DFT results

CaV2In4 (I4/mmm, No. 139), fixed CaTi2In4 cell / r²SCAN+rVV10 / density of states within about 0.2 eV of the Fermi level: 0.651 states/eV per atom / spin polarisation near the Fermi level: -1.47 % / largest spin moment on one atom: 2.355 μB
Ga2C (P-3m1, No. 164), fixed Al2C cell / HSE06 / density of states within about 0.2 eV of the Fermi level: 0.222 states/eV per atom / mean Fermi velocity: 5.976 10⁵ m/s
TiTaCr (Imma, No. 74) / LDA / density of states within about 0.2 eV of the Fermi level: 0.919 states/eV per atom
TiNbS (P4/nmm, No. 129) / LDA / density of states within about 0.2 eV of the Fermi level: 0.614 states/eV per atom
MoAu4 (I4/m, No. 87) / LDA / density of states within about 0.2 eV of the Fermi level: 1.174 states/eV per atom
LuScTe (P4/nmm, No. 129) / r2SCAN / density of states within about 0.2 eV of the Fermi level: 0.805 states/eV per atom / Drude plasma energy (mean over directions): 3.249 eV / Drude plasma energy (in the basal plane): 3.388 eV / Drude plasma energy (along c): 2.952 eV / resistivity times mean free path, ρλ (mean over directions): 17.50 10⁻¹⁶ Ω m² / resistivity times mean free path, ρλ (in the basal plane): 16.21 10⁻¹⁶ Ω m²
HfWRuC (P-6m2, No. 187) / PBEsol / density of states within about 0.2 eV of the Fermi level: 0.480 states/eV per atom / shear modulus (Hill average): 119.0 GPa / Young's modulus (Hill average): 310.4 GPa / elastic constant C11: 434.4 GPa / elastic constant C12: 172.0 GPa / elastic constant C13: 165.2 GPa
HfFeIrZn (F-43m, No. 216), fixed TiFeIrZn cell / r2SCAN (remark: doubtful: the run may have ended in a false, metastable or unconverged electronic or spin state) / density of states within about 0.2 eV of the Fermi level: 0.973 states/eV per atom / mean Fermi velocity: 2.049 10⁵ m/s / spin polarisation near the Fermi level: -82.07 % / largest spin moment on one atom: 1.428 μB
iron monoboride (FeB) (Cmcm, No. 63) / WC / density of states within about 0.2 eV of the Fermi level: 0.739 states/eV per atom / mean Fermi velocity: 2.970 10⁵ m/s / spin polarisation near the Fermi level: -45.06 % / largest spin moment on one atom: 1.533 μB; vs experiment: FeB (Pnma): ordered moment = 1.1 μB (for Fe, 4 K, magnetisation)
fcc gold / GW (G0W0 from PBE) / density of states within about 0.2 eV of the Fermi level: 0.269 states/eV per atom / mean Fermi velocity: 14.23 10⁵ m/s
ZnInF6 (R-3, No. 148), (11-20) surface plane, t_film = 5.3 Å / LDA / density of states within about 0.2 eV of the Fermi level: 1.175 states/eV per atom
NbCoGe (Pnma, No. 62), (001) surface plane, t_film = 14.2 Å / HSE06 / density of states within about 0.2 eV of the Fermi level: 0.365 states/eV per atom